DFT results

C3H6AuIN2S (P2_1/c) by r2SCAN+rVV10 -> cell volume per atom 12.8 A^3/atom [expt.: volume = 13.27 Å³/atom (173 K, diffraction)]
Sc5RuCu4 (P4/mmm) by r2SCAN meta-GGA -> cell volume per atom 16.8 A^3/atom